Calculated properties

compound	space group	system	theory	remark	result	measured
wurtzite-derived Zn2PN3	-	r²SCAN-relaxed geometry	G₀W₀@HSE06	-	calculated band gap E_g 4.78 eV	band gap 4.2 eV (powder, N K-edge X-ray emission and absorption spectroscopy)
Rb2PdF5	P4/mmm	at 2.5 GPa	SOGGA	-	density of states N(E) averaged over approximately E_F ± 0.2 eV 0.063 states/eV per atom	-
Ti2MnRu3	P4/mmm	-	WC	-	total magnetic moment per atom 0.54 μ_B/atom	-
trigonal KMn2SnBr8	#147	-	r2SCAN+U+rVV10	-	volume 31.9 A^3/atom	-
monoclinic GdAgP4O12	#14	-	r²SCAN	-	silver 4d occupation number per atom 10; silver 4d band centre (filled states only, valence band top at zero) -0.76 eV; gadolinium 5d occupation number per atom 1.1; gadolinium 5d band centre (filled states only, valence band top at zero) -4.73 eV; gadolinium 4f occupation number per atom 7.0; gadolinium 4f band centre (filled states only, valence band top at zero) -3.22 eV	-
Pmmn CrSBr(001) on Pa-3 MgSe2(100)	-	-	r2SCAN+rVV10 with HSE06 band edges	-	VBO (film relative to the substrate) -1.12 eV; CBO (film relative to the substrate) -2.05 eV	-
Gd2Co12P7	P-6	-	r²SCAN	-	Gd 5d contribution to N(E_F) in states per eV per Gd atom 0.33; Gd 4f contribution to N(E_F) in states per eV per Gd atom 0.012; Co 3d contribution to N(E_F) in states per eV per Co atom 0.38; P 3p contribution to N(E_F) in states per eV per P atom 0.17	-
defect chalcopyrite Hg2SnSe4	-	-	HSE06	-	total magnetic moment per atom 0.00 μ_B/atom	-
monoclinic Zn3TeSe2	#9	substitutional Si impurity at the Se site	r2SCAN+rVV10, against HSE06's band edges	-	donor level below the CBM 2.00 eV; acceptor level above the VBM 0.92 eV; depth of the deepest CTL from the closest band edge 0.92 eV; defect luminescence band maximum 1.15 eV; classical carrier capture barrier ΔE_b 1.63 eV	-
monoclinic BaAg2CuF6	#14	-	r²SCAN	-	magnetisation μ_0M 0.075 T	-
orthorhombic ZrS3	#63	-	r2SCAN+rVV10	elastically unstable	stiffness matrix element C44 17.5 GPa; stiffness matrix element C55 30.1 GPa; stiffness matrix element C66 -12.4 GPa	-
orthorhombic BaSb2Xe5F22	#69	free carriers (electrons)	HSE06+SOC	-	Seebeck coefficient at 600 K and a carrier concentration of 1e+18 cm⁻³ -615 μV/K; Seebeck coefficient at 600 K and a carrier concentration of 1e+19 cm⁻³ -417 μV/K; Seebeck coefficient at 600 K and a carrier concentration of 1e+20 cm⁻³ -224 μV/K; Seebeck coefficient at 600 K and a carrier concentration of 1e+21 cm⁻³ -49 μV/K	-
rhombohedral Bi3O3S	#148	-	r²SCAN	has imaginary modes; may be too low, without LO-TO splitting	phonon cut-off frequency ν_max 498 cm-1	-
Ta3Be2	P4/mbm	-	r²SCAN	-	wavelength at the reflectance minimum 500 nm; reflectance R(λ_dip) 39 %	-
SrY4Zn5	P4/mmm	-	r²SCAN	-	real part of the dielectric constant at a wavelength of 633 nm 0.74; imaginary part of the dielectric function at 633 nm 17	-
rhombohedral Mg2SbS	#166	-	r²SCAN	-	plasma frequency ω_p 5.01 eV; root-mean-square Fermi velocity 9.20 ×10⁵ m/s; resistivity–mean free path product (ρλ) 19.5 ×10⁻¹⁶ Ω m²; lowest Drude plasma frequency 0.45 eV; max. plasma freq. 6.13 eV; figure of merit ρλ along the optimal transport axis 13.1 ×10⁻¹⁶ Ω m²	-